Calculated properties

At the r²SCAN level, cubic Cs2NaErF6 [Fm-3m] (calculated at 300 K) shows a 100 × F_cubic/F_harmonic at classical thermal displacements of 26, a Γ_4ph as a percentage of Γ_total for heat-carrying phonons of 14 and a coherences' conductivity κ_C as a percentage of total lattice thermal conductivity of 18.
According to PBEsol, tetragonal Sr2Ca2Bi2S [I4/mmm] (-4.5% [001] uniaxial strain) has a softest optical mode frequency at q = 0 (negative if unstable) of 35.19 cm⁻¹.
At the r²SCAN level, a neutral Zn vacancy defect (Vac_Zn) in trigonal Sr2CdZnO2Se2 [P3m1] (Zn-rich chemical potentials) shows an energy of formation of 4.30 eV.
Experiment gives Cu3NbSe4 (P-43m) a smallest direct gap of 2.45 eV (powder, optical absorption). According to PBE, sulvanite Cu3NbSe4 has a calculated minimum direct band gap of 1.81 eV.
According to r²SCAN, Na3ReF8 [I4/mmm] has a calculated electronic band gap of 2.44 eV.
At the r2SCAN+rVV10 with HSE06 band edges level, Eu on Li's site in LiBaAs [P-6m2] (remark: further charges may be stable) shows a number of unpaired electrons in the +1 charge state of 7 and a number of unpaired electrons in the 0 charge state of 8.
At the r²SCAN level, cubic InSi [F-43m] shows a volume of 27.6 A^3/atom.
According to r²SCAN, triclinic IrCu7Zn4 [P-1] has an average QTAIM charge of Ir of -0.86 e, an average QTAIM charge of Cu of -0.02 e and an average QTAIM charge of Zn of 0.26 e.
At the PBEsol+DMFT level, tetragonal Y2Mn3CoGe4 [P-4m2] shows a largest lasting magnetic moment of any d shell in the paramagnetic regime of 3.192 μB and a maximum equal-time d-shell moment of 3.430 μB.
At the r²SCAN level, Eu2(CN2)Br2 [C2/m] shows an energy above hull (E_hull) of 0.0 meV/atom, a cohesive energy of 5.03 eV per atom and a mass per unit volume of 5.35 g/cc.
According to PBEsol, tetragonal BaAl2AuZn [I4mm] has a DOS near E_F (about ±0.2 eV) of 0.541 states/eV per atom, a Hill-averaged shear modulus G_H of 30.43 GPa, a Young's modulus (Voigt–Reuss–Hill average) of 78.57 GPa, an elastic stiffness coefficient c11 of 107.8 GPa, an elastic stiffness coefficient c12 of 29.72 GPa and an elastic stiffness coefficient c13 of 50.83 GPa.
At the r²SCAN level, monoclinic Na5BiF8 [C2/m] shows a total (electronic + ionic) dielectric constant of 6.3.
Experiment gives BeSe (zincblende, F-43m) a smallest direct gap of 5.5 eV (direct gap at zone centre). At the HSE06+D3(BJ) level, BeSe [P-3m1] shows a calculated direct band gap of 5.169 eV.
According to r2SCAN+rVV10, triclinic C10H11NO4 [P-1] has a G of 7.4 GPa, a Young's modulus of elasticity of 19.3 GPa, a transverse contraction ratio of 0.30, a mass per unit volume of 1.52 g/cc, an incompressibility K of 12.9 GPa and an elastic anisotropy (universal index) of 7.3.
At the r2SCAN+rVV10 with HSE06 band edges level, 6H SiC(0001)B on Pnma LaYO3(110) shows a valence band offset E_v(film) − E_v(substrate) of 3.01 eV and a conduction band offset E_c(film) − E_c(substrate) of -0.43 eV.
According to WC, NiAs-type PtSn [P63/mmc] has a DOS near E_F (about ±0.4 eV) of 0.381 states/eV per atom.